Calculated properties

| Compound | Space group | System | Theory | Remark | Result | lab value |
|---|---|---|---|---|---|---|
| RuCuAl2 | P4/mmm, #123 | - | PET-OMat-S (machine-learned potential) | - | elastic modulus C44 99.36 GPa; Poisson's ratio (Hill) 0.263; polycrystalline longitudinal sound velocity 6.309 km/s; polycrystalline shear wave velocity 3.576 km/s; elastic Debye temperature θ_D 498.2 K | - |
| Zr2Si4C3Ge3 | P3m1 | - | PET-OMAD-S (machine-learned potential) | - | elastic modulus C44 25.12 GPa; Poisson's ratio (Hill) 0.381; polycrystalline longitudinal sound velocity 5.720 km/s; polycrystalline shear wave velocity 2.505 km/s; elastic Debye temperature θ_D 324.9 K | - |
| InGa2PBi2 | I-4m2, #119 | - | PET-OMat-S (machine-learned potential) | - | elastic modulus C44 22.95 GPa; Poisson's ratio (Hill) 0.316; polycrystalline longitudinal sound velocity 3.118 km/s; polycrystalline shear wave velocity 1.619 km/s; elastic Debye temperature θ_D 171.8 K | - |
| IrCuAl | P3m1, #156 | - | SevenNet-0 (machine-learned potential) | - | elastic modulus C44 39.03 GPa; Poisson's ratio (Hill) 0.388; polycrystalline longitudinal sound velocity 4.733 km/s; polycrystalline shear wave velocity 2.025 km/s; elastic Debye temperature θ_D 286.3 K | - |
| NbP | I41md | at 3 GPa | PET-OMAD-S (machine-learned potential) | - | elastic modulus C44 94.02 GPa; Poisson's ratio (Hill) 0.282; polycrystalline longitudinal sound velocity 6.894 km/s; polycrystalline shear wave velocity 3.800 km/s; elastic Debye temperature θ_D 507.6 K | NbP (tetragonal non-centrosymmetric, I41md) at ambient pressure: C44 = 109 GPa (single crystal, 77 K, ultrasound pulse-echo) |
| ZrWTi2C4 | I-4m2, #119 | - | PET-MAD-S 1.6 (machine-learned potential) | - | elastic modulus C44 132.3 GPa; Poisson's ratio (Hill) 0.224; polycrystalline longitudinal sound velocity 7.673 km/s; polycrystalline shear wave velocity 4.577 km/s; elastic Debye temperature θ_D 680.7 K | - |
| W2Al3 | I4/mmm | - | PET-OMAD-S (machine-learned potential) | - | elastic modulus C44 91.34 GPa; Poisson's ratio (Hill) 0.383 | - |
| half-Heusler MgNiSb | F-43m | - | DFT (LDA) | - | elastic modulus C44 51.24 GPa; Poisson's ratio (Hill) 0.279; polycrystalline longitudinal sound velocity 5.145 km/s; polycrystalline shear wave velocity 2.851 km/s; elastic Debye temperature θ_D 363.2 K | - |
| InAl3As4 | R3m, #160 | - | PET-OMAD-S (machine-learned potential) | - | elastic modulus C44 27.74 GPa; Poisson's ratio (Hill) 0.286; estimated Vickers hardness (empirical correlation) 4.787 GPa; polycrystalline longitudinal sound velocity 4.982 km/s; polycrystalline shear wave velocity 2.729 km/s; elastic Debye temperature θ_D 313.4 K | - |
| AuGaPAs | P3m1 | - | SevenNet-0 (machine-learned potential) | doubtful: it relaxed to a cell whose proportions differ from the given one's by over 8% | elastic modulus C44 11.63 GPa; Poisson's ratio (Hill) 0.410; polycrystalline longitudinal sound velocity 3.705 km/s; polycrystalline shear wave velocity 1.444 km/s; elastic Debye temperature θ_D 171.8 K | - |
| CdMgS2 | P3m1, #156 | - | PET-OMAD-S (machine-learned potential) | - | elastic modulus C44 14.85 GPa; Poisson's ratio (Hill) 0.370; polycrystalline longitudinal sound velocity 4.734 km/s; polycrystalline shear wave velocity 2.148 km/s; elastic Debye temperature θ_D 251.2 K | - |
| Pb2ZnSTe2 | P-3m1, #164 | - | PET-OMAD-S (machine-learned potential) | - | elastic modulus C44 25.55 GPa; Poisson's ratio (Hill) 0.315; polycrystalline longitudinal sound velocity 3.184 km/s; polycrystalline shear wave velocity 1.654 km/s; elastic Debye temperature θ_D 183.8 K | - |